First-principles data

Ti6AuIn (space group Pm-3) by r2SCAN meta-GGA → atomic volume 17.2 A^3/atom
KVN₂ (space group Fd3̄m, cubic) by r2SCAN meta-GGA → atomic volume 17.3 A^3/atom
CaLaTi₄Ir₆ (space group I4/mmm, tetragonal) by PET-MAD-S 1.6 (machine-learned potential) → atomic volume 17.1 A^3/atom
Co6NiP4 (space group P-6m2) by r2SCAN meta-GGA → atomic volume 10.7 A^3/atom
MoO₃-II (space group P2₁/m, monoclinic), [100] axis strained uniaxially by -1.5% by rev-vdW-DF2 → atomic volume 12.7 A^3/atom [measured: unstrained MoO3 (Pnma): volume = 12.69 Å³/atom (diffraction)]
UCo₂Ni₂In (space group C222₁, orthorhombic) by GGA-PBEsol → atomic volume 13.6 A^3/atom
OII-HfO₂ by r2SCAN meta-GGA → atomic volume 9.9 A^3/atom [measured: HfO2 (P21/c): volume = 11.53 Å³/atom (diffraction)]
HgAs2 (space group P-3m1) by r²SCAN+rVV10 → atomic volume 26.9 A^3/atom
Na₂ZnS₂ (space group Ibam, orthorhombic) by HSE06 hybrid DFT → atomic volume 21.3 A^3/atom
Sn₇C₃ (space group Cm, monoclinic) by r2SCAN meta-GGA → atomic volume 24.3 A^3/atom
Sc2CoAl4Ge2 (space group I4/mmm), -3.6% biaxial strain in the (100) plane by r2SCAN meta-GGA → atomic volume 15.9 A^3/atom
Mg5Al2Te8 (space group I-4m2) by r²SCAN+rVV10 → atomic volume 32.8 A^3/atom